First-principles data

DFT-PBEsol run on Cu3Rh (Pm-3m) finished: cell volume per atom = 12 Å³ per atom
DFT-r2SCAN run on MnFeO3 (Cm) finished: largest atomic magnetic moment = 3.58 μ_B, Js = 0.06 T, ferromagnetic stabilization energy relative to the lowest competing magnetic order = -203 meV per magnetic atom
DFT-r2SCAN run on AcTe (Fm-3m) finished: ΔEf = -1.8 eV/atom
rigid-ion Morse (force field) run on rock-salt NiO, +0.8% biaxial strain parallel to (110) (remark: not the ground state) finished: strain energy = 1.396 meV atom⁻¹, mean biaxial stress (tension positive) = 3.007 GPa
vdW-DF-cx run on beta-SiC, under uniaxial strain of +3% in the [111] direction finished: cell volume per atom = 11 Å³ per atom; vs measured: unstrained SiC (F-43m): volume 10.35 Å³/atom (diffraction)
DFT (LDA) run on WMoNi2Ir2 (P21/m) finished: ρ_calc = 16.62 g/cm3, D(EF) = 0.95 per eV per atom
DFT-HSE06 run on Ca2CuFeN2 (P42/mcm) finished: theoretical minimum direct band gap = 0.28 eV, ρ_calc = 4.02 g/cm3
GFN1-xTB (tight binding) run on NiSi2 (Fm-3m), under 6 GPa pressure finished: min. optical phonon freq. at Γ (imag. as negative) = 205.2 cm^-1